DFT-HSE06 predicts that KClF [I4/mmm] has a theoretical band gap of 4.32 eV.
DFT-r2SCAN gives La4Ir8P7 [P21/m] a states at the Fermi level per eV per atom of its element (La 5d) of 0.45, a states at the Fermi level per eV per atom of its element (La 4f) of 0.072, a states at the Fermi level per eV per atom of its element (Ir 5d) of 0.32 and a states at the Fermi level per eV per atom of its element (P 3p) of 0.19.
DFT-HSE06 predicts that BaMgS2 [Cmcm] has a theoretical band gap of 3.22 eV.
r²SCAN+rVV10 predicts that B3N3H3Br3 [Pnma] has an energy above hull of 70 meV/atom, a cohesive energy of 4.56 eV/atom and a density of 2.73 g/cm³.
DFT-r2SCAN predicts that Y6C3TeS2 [C2/m] has a field gradient Vzz (Te) of 3.12 ×10²¹ V/m², a field gradient's asymmetry (Te) of 0.02, a field gradient Vzz (S) of 1.98 ×10²¹ V/m², a field gradient's asymmetry (S) of 0.13, a quadrupole coupling size (S) of 3.32 MHz and a highest NQR line (S) of 1.66 MHz.
MACE-MPA-0 (machine-learned potential) gives SrSnZr2O6 [R3] a shear modulus (Hill average) of 25.42 GPa, a Young's modulus (Hill average) of 67.26 GPa, an elastic constant C11 of 150.2 GPa, an elastic constant C12 of 88.28 GPa, an elastic constant C13 of 49.96 GPa and an elastic constant C33 of 46.57 GPa.
DFT-HSE06 gives K4CoMo4O15 [P-1] a theoretical least direct gap of 4.20 eV.
DFT-r2SCAN predicts that Ag5SeO6 [C2/m] has a unscreened plasma energy of free electrons of 1.74 eV, a least unscreened plasma energy over polarisations of 0.57 eV, a lowest plasmon of 11.21 eV, a sunlight absorbed by an opaque piece of 75 %, a daylight through a 10 nm film of 71 % and a width of hyperbolic range of 0.32 eV.
r²SCAN+U shifted to the HSE06 gap predicts that Li2FeV(PO4)2 [P21/m] has a refractive index at long wavelengths of 1.71, an electronic permittivity of 2.91, a refractive index at 589 nm of 1.73, a birefringence at long wavelengths of 0.021, a birefringence at 589 nm of 0.026 and a Abbe number of 43.
r²SCAN+rVV10 predicts that ZnBe3Se4 [Pmn21] (temperature: 300) has a lattice thermal conductivity along c at 300 K by the Boltzmann equation in r2SCAN of 25.85 W/(m K).
DFT-PBEsol predicts that Cs2BaCaZnSe4 [Cm] (+2% biaxial strain in the (010) plane) has a lowest optical phonon at the zone centre (negative if imaginary) of 24.61 cm⁻¹, a mean electronic relative permittivity of 4.572 and a long-wavelength refractive index (mean over directions) of 2.138.
DFT-r2SCAN gives Na2MoO3(SeO3) [P213] a gap slope with pressure of 33.5 meV/GPa, a theoretical gap slope with log volume of -1.57 eV, a theoretical least direct gap slope with log volume of -1.43 eV and a hydrostatic bulk modulus of 47.0 GPa.
DFT-PBEsol predicts that LaCu2Ag3 [P6/mmm] (on the lattice of LaPt2Ag3) has a resistivity from phonons at 300 K (in the basal plane) of 42.11 μΩ cm, a resistivity from phonons at 300 K (along c) of 13.68 μΩ cm, an electron-phonon coupling constant λ of 0.411 and an electrons' mean free path at 300 K of 6.452 nm.
r²SCAN+rVV10 predicts that C10H9N3O2 [P21] has an energy above hull of 220 meV/atom, a cohesive energy of 5.10 eV/atom and a density of 1.51 g/cm³.
DFT-r2SCAN predicts that Y2Ir3Si [R-3m] has an interband ε2 (0.5 eV) of 46, an interband ε2 (0.75 eV) of 60, an interband ε2 (1 eV) of 41, an interband ε2 (1.25 eV) of 29, an interband ε2 (1.5 eV) of 25 and an interband ε2 (2 eV) of 22.
DFT-r2SCAN predicts that SrLaPd5Ge2 [P4/mmm] has a mean Bader charge (Sr) of 1.31 e, a mean Bader charge (La) of 1.69 e, a mean Bader charge (Pd) of -0.58 e and a mean Bader charge (Ge) of -0.04 e.
DFT-PBEsol predicts that Au_Pd (9-fold site) in BaPd5Ga2 [Immm] (1 in 20) has a density of states within about 0.4 eV of the Fermi level of 0.347 states/eV per atom.
WC gives RbZnP [P63/mmc] a formation energy of -0.43 eV per atom.
r²SCAN+rVV10 gives Pm-3m TmAu(110) deposited on P42/mnm MgSb2O6(001) (remark: this method failed a lab check: work of separation) a work of separation of 4.82 J/m².
DFT-HSE06 gives Na2Mo2O7 [Cmce] a theoretical least direct gap of 4.58 eV.
DFT-HSE06 gives TiWCu2Rh2 [Imm2] (remark: doubtful: it includes the strain energy of another functional's geometry) a formation energy of 0.03 eV per atom.
r²SCAN+rVV10 gives TiHSeCl [R3m] a mean electron effective mass of 1.60 electron masses.
r²SCAN+rVV10 gives Ag2BiSbTe4 [I-4m2] a theoretical band gap with spin-orbit coupling of 0.00 eV.
DFT-r2SCAN gives Cu6Ge [R-3m] (at 2 GPa) a volume of 11.9 Å³ per atom.
DFT-r2SCAN gives Sc2Zr2CBi2 [I4/mmm] a nearest neighbours (Zr–C) of 2.26 Å, a nearest neighbours (Sc–C) of 2.29 Å and a nearest neighbours (Sc–Bi) of 3.07 Å.
DFT-r2SCAN predicts that wurtzite BP [P63mc] (at 300 K) has a lattice thermal conductivity (a) of 430 W/(m K), a lattice thermal conductivity (b) of 430 W/(m K) and a lattice thermal conductivity (c) of 350 W/(m K). Experiment gives BP (F-43m) a thermal conductivity of 490 W/(m K) and a thermal conductivity of 490 W/(m K) (295 K, time-domain thermoreflectance).
DFT (LDA) gives Rb2CdI3Cl [Immm] a mean electronic relative permittivity of 3.757, a long-wavelength refractive index (mean over directions) of 1.938 and a lowest optical phonon at the zone centre (negative if imaginary) of -34.52 cm⁻¹.
DFT-r2SCAN predicts that AlPO4 [P21] has a density of 2.20 g/cm³, an energy above competing phases of 10 meV/atom and a cohesive energy of 5.91 eV/atom. When AlPO4 (phase not stated) is measured, the density is 2.56 g/cm³ (296 K).
r²SCAN + SOC predicts that holes in orthorhombic CsPbBr3 [Pnma] has a highest power factor over relaxation time (300 K) of 11 ×10¹⁰ W/(m K² s), a highest power factor over relaxation time (600 K) of 16 ×10¹⁰ W/(m K² s) and a highest power factor over relaxation time (900 K) of 18 ×10¹⁰ W/(m K² s).
DFT-r2SCAN gives 189Os Mössbauer spectroscopy of RuOsTe4 [P2/m] an isomer shift against a source of ¹⁸⁹Ir (Os) of 0.94 mm/s.
r²SCAN with HSE06's shift gives non-crystalline tantalum titanium aluminum oxide (Ta0.55Ti0.38Al0.07O2.24) (remark: a learned potential made the glass) a theoretical Tauc gap of 4.192 eV and a refractive index at 633 nm of 2.190.
DFT-r2SCAN gives Ta3Rh5 [Cmmm] a mean Bader charge (Ta) of 1.40 e and a mean Bader charge (Rh) of -0.84 e.